Within AM05, GaBAs2 (P-4m2) (pressurized to 12 GPa) is found to have a volume per atom of 16.1 Å³/atom.
ZnPt2Ga (I4/mmm) was studied in WC, where its volume per atom equals 14.4 Å³/atom.
CsPuSnI6 (P312) was studied in r2SCAN+U, where its volume per atom equals 54.1 Å³/atom.
Al7BN8 (Cm) was studied in r2SCAN meta-GGA, where its volume per atom equals 9.8 Å³/atom.
GaHBr (Immm) was studied in PET-MAD-S 1.6 (machine-learned potential), where its volume per atom equals 26.0 Å³/atom.
Ta2W6CoAl (Pmma) was studied in r2SCAN meta-GGA, where its volume per atom equals 15.6 Å³/atom.
FeNi5Zn4 (P4/mmm) was studied in r2SCAN meta-GGA, where its volume per atom equals 11.6 Å³/atom.
Within r2SCAN meta-GGA, MnAuSi2 (P4/mmm) is found to have a volume per atom of 13.3 Å³/atom.
NbMo2Si6 (C222) ((001) in-plane biaxial strain of -2%) was studied in SevenNet-0 (machine-learned potential), where its volume per atom equals 13.8 Å³/atom.
Er2CoGa3 (P63/mmc) was studied in r2SCAN meta-GGA, where its volume per atom equals 18.7 Å³/atom.
Within r2SCAN meta-GGA, TmAlGe (Cmcm) is found to have a volume per atom of 19.5 Å³/atom.
Within r2SCAN meta-GGA, La4RhAg3 (P4/mmm) is found to have a volume per atom of 26.4 Å³/atom.
ScZr4Pt5Sn5 (R3m) was studied in r2SCAN meta-GGA, where its volume per atom equals 21.6 Å³/atom.
Within r2SCAN meta-GGA, PbInGaF6 (P312) is found to have a volume per atom of 18.3 Å³/atom.
Within DFT (PBEsol), CoNi5 (C2/m) is found to have a volume per atom of 10.4 Å³/atom.
Within r2SCAN meta-GGA, Li4Y3USe8 (R-3m) is found to have a volume per atom of 23.6 Å³/atom.
Within r2SCAN meta-GGA, AgCd2AlSe4 (I-4) (pressurized to 2 GPa) is found to have a volume per atom of 25.8 Å³/atom.
Within r2SCAN+rVV10, ε-iron monosilicide is found to have a volume per atom of 10.9 Å³/atom.
phenanthrene (C14H10) (pressurized to 3 GPa) was studied in optB88-vdW, where its volume per atom equals 8.1 Å³/atom. In experiments on C14H10 (P21) at ambient pressure, the volume is 10.09 Å³/atom (diffraction).
UNi4Al (F-43m) was studied in r2SCAN meta-GGA, where its volume per atom equals 13.2 Å³/atom.
FePd12Ag3 (P4/mmm) was studied in r2SCAN meta-GGA, where its volume per atom equals 15.2 Å³/atom.
Ba2PbSc4O9 (R-3m) was studied in DFT (PBEsol), where its volume per atom equals 14.0 Å³/atom.
Within r2SCAN meta-GGA, MgPd3Au2 (P-62m) is found to have a volume per atom of 16.0 Å³/atom.
Within DFT (PBEsol), PbBeZn2Te4 (P3m1) is found to have a volume per atom of 29.6 Å³/atom.